Rb2MgNp3O12 in R-3m was studied in DFT (r2SCAN), where its closest Np–O contact distance equals 1.86 angstrom, its closest Mg–O contact distance equals 2.06 angstrom and its closest Rb–O contact distance equals 3.28 angstrom. wolframite-type ZnWO4 (-2% [010] uniaxial strain) was studied in DFT (PBEsol), where its cell volume per atom equals 10.8 A^3/atom. In experiments on unstrained ZnWO4 (P2/c), the volume is 11.07 Å³/atom (293 K, diffraction). YSb3S6 in P21/m was studied in r2SCAN+rVV10 shifted to the HSE06 gap, where its refractive index for 589 nm light polarised at an angle of 31° to the a-axis equals 3.22, its refractive index at 589 nm for light polarized along b equals 3.52 and its n at 589 nm along the indicatrix axis 40° from the crystallographic c axis equals 3.63. Within r2SCAN+U+rVV10, MnSn3Br8 in R-3m is found to have an average manganese spin moment with its induced spin polarisation included of 5 μ_B. Within r2SCAN+D3, amorphous Si16Se84 (remark: a learned potential made the glass) is found to have a theoretical bandgap without tail states of 1.827 eV. Within DFT (r2SCAN), CaMgAg2 in R-3m is found to have an imaginary dielectric function ε_2 (interband only) at 3 eV of 3.0 and an imaginary dielectric function ε_2 (interband only) at 5 eV of 3.4. Within HSE12s, Nb2SiP in P4mm is found to have a cell volume per atom of 15.4 A^3/atom. Na2SrPuBr8 in P2/m was studied in r2SCAN+U, where its cell volume per atom equals 34.9 A^3/atom. Na4Y3MoO8 in R-3m was studied in hybrid DFT (HSE06), where its theoretical band-gap energy equals 3.29 eV. Within DFT (r2SCAN), LaPtAlGe in Cmcm is found to have a theoretical band gap with SOC of 0.00 eV. Electron carriers in Ba2AgBi in Fm-3m was studied in r2SCAN with spin–orbit coupling (remark: The undoped crystal's own electrons and holes change the coefficient by 10 μV/K or more up to 10¹⁸ per cm³ at 300 K, up to 10¹⁹ at 600 K and up to 10²⁰ at 900 K, and the second set's often at heavier doping and lower temperature too. Those values hang on the gap, and on giving electrons and holes the same relaxation time. r2SCAN usually makes a gap too narrow. HSE06 gives these bands a gap of 0.23 eV), where its absolute Seebeck coefficient S(T = 300 K) at doping level N = 1e+18 cm⁻³ equals -406 μV K⁻¹, its absolute Seebeck coefficient S(T = 300 K) at doping level N = 1e+19 cm⁻³ equals -277 μV K⁻¹, its absolute Seebeck coefficient S(T = 300 K) at doping level N = 1e+20 cm⁻³ equals -109 μV K⁻¹ and its absolute Seebeck coefficient S(T = 300 K) at doping level N = 1e+21 cm⁻³ equals -23 μV K⁻¹. the V12Al3C8 (0001) surface in P63/mcm was studied in DFT (r2SCAN), where its surface energy σ equals 2.49 J/m^2.